DFT results

When RbNaPtP$_2$ in Cmcm is calculated with r²SCAN, the rate of change of the band gap with pressure is -232 meV/GPa, the computed band-gap deformation potential dE_g/d ln V is 6.96 eV, the computed direct-gap volume deformation potential a$_V$ is 5.20 eV and the bulk modulus is 30.0 GPa.

In experiments on MgGeO3 (R-3), the bulk modulus is 195 GPa (ilmenite, powder, isothermal, diamond anvil cell XRD). When ilmenite-type MgGeO$_3$ is calculated with r²SCAN, the rate of change of the band gap with pressure is 53.5 meV/GPa, the computed band-gap deformation potential dE_g/d ln V is -9.96 eV, the computed direct-gap volume deformation potential a$_V$ is -9.24 eV and the bulk modulus is 186 GPa.

When Ag$_2$Ga$_2$SeS$_3$ in C2 is calculated with r²SCAN, the rate of change of the band gap with pressure is 49.0 meV/GPa, the computed band-gap deformation potential dE_g/d ln V is -3.18 eV, the computed direct-gap volume deformation potential a$_V$ is -3.18 eV and the bulk modulus is 64.9 GPa.

We ran r²SCAN on Sr$_3$EuRhO$_6$ in R$\bar{3}$c and found that its rate of change of the band gap with pressure is 7.9 meV/GPa, its computed band-gap deformation potential dE_g/d ln V is -0.90 eV, its computed direct-gap volume deformation potential a$_V$ is -0.89 eV, its d(log moment)/d(log volume) is 0.07 and its bulk modulus is 114 GPa.

We ran r²SCAN+U on NiIrF$_6$ in R$\bar{3}$ and found that its rate of change of the band gap with pressure is -9.3 meV/GPa, its computed band-gap deformation potential dE_g/d ln V is 0.39 eV, its computed direct-gap volume deformation potential a$_V$ is 0.32 eV, its d(log moment)/d(log volume) is 0.00 and its bulk modulus is 42.1 GPa.

We ran r²SCAN on rhombohedral NaBiF6 (sodium hexafluorobismuthate) in R-3, #148 and found that its rate of change of the band gap with pressure is -53.0 meV/GPa, its computed band-gap deformation potential dE_g/d ln V is 0.53 eV, its computed direct-gap volume deformation potential a$_V$ is 0.44 eV and its bulk modulus is 9.9 GPa.

We ran r²SCAN+U on Ba2TiTaO6 in Immm and found that its rate of change of the band gap with pressure is -32.2 meV/GPa, its computed band-gap deformation potential dE_g/d ln V is 5.31 eV, its computed direct-gap volume deformation potential a$_V$ is 4.54 eV, its d(log moment)/d(log volume) is 0.58 and its bulk modulus is 165 GPa.

We ran r²SCAN on Ti2VNiIr2Al2 in P-4m2 and found that its rate of change of the band gap with pressure is -7.1 meV/GPa, its computed band-gap deformation potential dE_g/d ln V is 1.42 eV, its computed direct-gap volume deformation potential a$_V$ is 0.60 eV, its d(log moment)/d(log volume) is 0.82 and its bulk modulus is 199 GPa.

When AgNbF$_6$ in R$\bar{3}$ is calculated with r²SCAN, the rate of change of the band gap with pressure is -90.9 meV/GPa, the computed band-gap deformation potential dE_g/d ln V is 0.98 eV, the computed direct-gap volume deformation potential a$_V$ is 0.88 eV and the bulk modulus is 10.8 GPa.

When Ra$_2$CuO$_2$Cl in R$\bar{3}$m is calculated with r²SCAN+rVV10, the rate of change of the band gap with pressure is 59.2 meV/GPa, the computed band-gap deformation potential dE_g/d ln V is -2.69 eV, the computed direct-gap volume deformation potential a$_V$ is 0.54 eV and the bulk modulus is 45.4 GPa.

When CuRuO$_3$F in P$\bar{1}$ is calculated with r²SCAN, the rate of change of the band gap with pressure is 6.4 meV/GPa, the computed band-gap deformation potential dE_g/d ln V is -0.60 eV, the computed direct-gap volume deformation potential a$_V$ is -1.51 eV, the d(log moment)/d(log volume) is 0.52 and the bulk modulus is 94.2 GPa.

When NaGaPH in P3m1 is calculated with r²SCAN, the rate of change of the band gap with pressure is 24.1 meV/GPa, the computed band-gap deformation potential dE_g/d ln V is -0.84 eV, the computed direct-gap volume deformation potential a$_V$ is -4.48 eV and the bulk modulus is 34.7 GPa.

When Mg$_2$GaVN$_4$ in Pmn2$_1$ is calculated with r²SCAN, the rate of change of the band gap with pressure is 16.5 meV/GPa, the computed band-gap deformation potential dE_g/d ln V is -2.57 eV, the computed direct-gap volume deformation potential a$_V$ is -2.79 eV and the bulk modulus is 155 GPa.

We ran r²SCAN on K2N2SO5 in Pnma and found that its rate of change of the band gap with pressure is -22.9 meV/GPa, its computed band-gap deformation potential dE_g/d ln V is 0.72 eV, its computed direct-gap volume deformation potential a$_V$ is 0.68 eV and its bulk modulus is 31.3 GPa.

We ran r²SCAN+rVV10 on RbBaTaS$_4$ in Pnma and found that its rate of change of the band gap with pressure is -40.8 meV/GPa, its computed band-gap deformation potential dE_g/d ln V is 1.21 eV, its computed direct-gap volume deformation potential a$_V$ is 0.96 eV and its bulk modulus is 29.7 GPa.

Experimentally, Co(IO3)2 (P21) has a bulk modulus of 29.8 GPa (powder, high-pressure X-ray diffraction). When Co(IO3)2 in P21 is calculated with r²SCAN, the rate of change of the band gap with pressure is -24.7 meV/GPa, the computed band-gap deformation potential dE_g/d ln V is 0.68 eV, the computed direct-gap volume deformation potential a$_V$ is 0.53 eV, the d(log moment)/d(log volume) is 0.00 and the bulk modulus is 27.7 GPa.